DFT results

We ran HSE06 on Ca2P2Se6 in P21/c and found that its calculated least direct gap is 3.19 eV. We ran r2SCAN+rVV10 on Cs2O in Fm-3m, #225 and found that its calculated least direct gap is 1.97 eV. Experimentally, Cs2O (R-3m) has a smallest direct gap of 2.2 eV (powder, 4.2 K, optical absorption). We ran r2SCAN+U on Y2VO4(PO4) in I-4m2, #119 and found that its calculated least direct gap is 3.46 eV. We ran HSE06 on α-WO3 in P4/ncc, #130 and found that its calculated least direct gap is 2.37 eV. Experiment gives WO3 (P21/c) a smallest direct gap of 3.5 eV (direct optical gap, photoelectrochemical). We ran HSE06 on Ho2TiO5 in Pnma (remark: 4f levels left out) and found that its calculated least direct gap is 5.29 eV. When LuHfSbO6 in P2/c, #13 is calculated with r2SCANh, the calculated least direct gap is 4.37 eV, the calculated band gap with spin-orbit coupling is 4.35 eV, the density is 9.10 g/cm³ and the energy above competing phases is 49 meV/atom. When BaZn(CO3)F2 in P6_3/m, #176 is calculated with HSE06, the calculated least direct gap is 7.21 eV. We ran HSE06 on Cs2LaCuBr6 in Fm-3m, #225 and found that its calculated least direct gap is 4.33 eV, its density is 4.37 g/cm³ and its energy above competing phases is 54 meV/atom. When LiSbS2 in C2/c is calculated with HSE06, the calculated least direct gap is 1.02 eV, the density is 3.73 g/cm³ and the energy above competing phases is 20 meV/atom. When Ba2PI in R-3m is calculated with HSE06, the calculated least direct gap is 1.98 eV. When CaAlF5 in P2_1/m, #11 is calculated with r²SCAN, the calculated least direct gap is 7.74 eV. We ran GGA-PBE on NaHfMnH6 in F-43m, #216 and found that its calculated least direct gap is 1.78 eV.